Calculated properties

With r²SCAN, we obtain for Ba4Sr3In (P4/mmm) a volume of 56 Å³/atom. Calculations on C8H10N14O4 (P-1) (+1% biaxial strain in the (001) plane) with r2SCAN+D3(BJ) yield a volume of 10 Å³/atom. When unstrained C8H10N14O4 (P-1) is measured, the volume is 9.96 Å³/atom (150 K, diffraction). With r2SCAN+rVV10, we obtain for C40 VSi2 (P6422) a volume of 12 Å³/atom. As measured, it has a volume of 12.82 Å³/atom (diffraction). Calculations on RbKZnSn (P21/m) (+1.2% biaxial strain in the (001) plane) with HSE06 yield a volume of 39 Å³/atom. Calculations on Br1 Ca1 Cr1 O2 (C2/m) with r2SCAN+U yield a volume of 17 Å³/atom. With r²SCAN, we obtain for Cd5OS4 (I-4) a volume of 23 Å³/atom. Calculations on Ag2 Hg1 S1 Si1 Te3 (Cm) with r2SCAN+D3(BJ) yield a volume of 28 Å³/atom. With SevenNet-l3i5+D3(BJ) (machine-learned potential), we obtain for COTe (R3m) a volume of 26 Å³/atom.